Simulation summary

Co9Si4 [I4/mcm] / DFT (r2SCAN) / density: 6.45 g/cm³ / energy above competing phases: 275 meV/atom / cohesive energy: 4.73 eV/atom / states at Fermi level: 0.66 per eV per atom
Ti3O5 [Cmc21, no. 36] / r2SCAN+U / bulk modulus: 179 GPa
CdSrBaAsP [Cmc21, no. 36] / r2SCAN+rVV10 / energy of formation: -1.15 eV per atom
MgCl2·2H2O [C2/m] / a hybrid's calculation of manganese's light (HSE06 ΔSCF on r2SCAN+U's structure, scaled to measurement) / energy of Mn²⁺'s emission: 1.86 eV
ZrNa2Br6 [P-31m, no. 162] / r2SCAN+rVV10 / hole mass (in the ab plane): 4.2 m_e / hole mass (along c): 0.51 m_e
Sr4SbS2 [Cmcm, no. 63] / r2SCAN+rVV10 / electron mass (along a): 0.25 m_e / electron mass (along b): 0.39 m_e / electron mass (along c): 0.91 m_e
C6H7K2NO9S [P-1, no. 2] / r2SCAN+rVV10 shifted to the HSE06 gap / refractive index at 589 nm (nearly perpendicular to the bc plane): 1.50 / refractive index at 589 nm (at 40° from b): 1.73 / refractive index at 589 nm (at 25° from c): 2.54
Nb2Co3Rh3 [Pmmm] / DFT (r2SCAN) / magnetisation: 0.37 T / spin polarisation at Fermi level: -74 %
HfFe3Co8Ga4 [R-3m] / r2SCAN with spin–orbit coupling / magnetic anisotropy constant: 0.20 MJ/m³ / magnetic anisotropy energy: 0.022 meV per magnetic atom / magnetic anisotropy field: 0.50 T / magnetic hardness parameter: 0.50 / bound on the energy product: 204 kJ/m³ / spin magnetisation: 1.01 T
P41212 SiO2(100) on P21/m TiS3(001) / r2SCAN+rVV10 / shortest distance across: 2.26 Å
HfO2(110) [Fm-3m] covered by TaO2(100) [P42/mnm], lattice match 3 / r2SCAN+rVV10 (remark: this method failed a lab check: work of separation) / work of separation: 1.91 J/m²
SnSe(100) [Pnma] covered by Ta2Ni(211) [I4/mcm] / r2SCAN+rVV10 / shortest distance across: 2.30 Å / interface dipole: 0.73 eV
GaNbFe2 [P4/mmm, no. 123] / DFT (r2SCAN) / resistivity times mean free path along worst axis: 31.7 ×10⁻¹⁶ Ω m²
AuSc4C2P [P-6m2, no. 187] / DFT (r2SCAN) / interband ε2 (0.5 eV): 22 / interband ε2 (0.75 eV): 17 / interband ε2 (1 eV): 15 / interband ε2 (1.25 eV): 7.7 / interband ε2 (1.5 eV): 5.9 / interband ε2 (2 eV): 23
InYBa2Se5 [Cmc21, no. 36], electron carriers / HSE06 with spin–orbit coupling / Seebeck coefficient at 900 K (doping 1e+18 per cm³): -492 μV/K / Seebeck coefficient at 900 K (doping 1e+19 per cm³): -298 μV/K / Seebeck coefficient at 900 K (doping 1e+20 per cm³): -137 μV/K
CoCu2SiS4 [I-42m, no. 121], evaluated at temperature T = 300 K / DFT (r2SCAN) / lattice thermal conductivity: 9.4 W/(m K) / isotopically pure lattice thermal conductivity: 9.5 W/(m K) / lattice thermal conductivity in 100 nm grains: 3.9 W/(m K) / lattice thermal diffusivity: 4.6 mm²/s / isochoric heat capacity: 2.06 MJ/(m³ K) / heat capacity weighted anharmonic linewidth percent of frequency: 2.0
Tb4Rh7Sb6 [Im-3m] / DFT (r2SCAN) / superconducting temperature at other mu star without 4f moments (0.10): 1.2 K / superconducting temperature at other mu star without 4f moments (0.16): 0.29 K
Sn2Sr5P6 [Pbam, no. 55] / r2SCAN+rVV10 shifted to the HSE06 gap / calculated onset above band gap: 0.22 eV / onset of direct absorption at 10 per μm: 2.22 eV / direct absorption at 589 nm: 8.0 per μm / efficiency of an ideal solar cell 0.5 μm thick by direct absorption: 21.0 %
Sn3InY2 [Amm2, no. 38], (102) face / DFT (r2SCAN) / surface energy: 0.86 J/m²
C-type Y2O3, V_{O}-Al_{Y} / DFT (r2SCAN) / binding energy (positive if they attract) (Al_Y(0) + v_O(+2) → Al_Y–v_O(+2)): 1.16 eV / binding energy (positive if they attract) (Al_Y(0) + v_O(+1) → Al_Y–v_O(+1)): 0.69 eV / binding energy (positive if they attract) (Al_Y(0) + v_O(0) → Al_Y–v_O(0)): 0.38 eV / binding energy (positive if they attract) (Al_Y(-1) + v_O(0) → Al_Y–v_O(-1)): 0.49 eV / binding energy (positive if they attract) (Al_Y(-1) + v_O(-1) → Al_Y–v_O(-2)): 0.42 eV
NiVO5As [Pnma, no. 62] / r2SCAN+U / largest atomic moment: 1.69 μB / magnetisation: 0.00 T / lead of parallel spins over the best other order: -5 meV per magnetic atom
yavapaiite-type SrGeP2O8 [C2/m, no. 12] / DFT (PBEsol) / volume: 12.2 Å³ per atom [measured: SrGeP2O8 (C2/c): volume = 12.17 Å³/atom (293 K, diffraction)]
VCr2Si6 [C222] / DFT (r2SCAN) / volume: 11.9 Å³ per atom
NaRb5O2Te [P4/mmm, no. 123], V_{Te}^{0}, 36-atom supercell / DFT (r2SCAN) / calculated widest gap near the Fermi level: 0.229 eV / calculated gap between filled and empty levels: 0.000 eV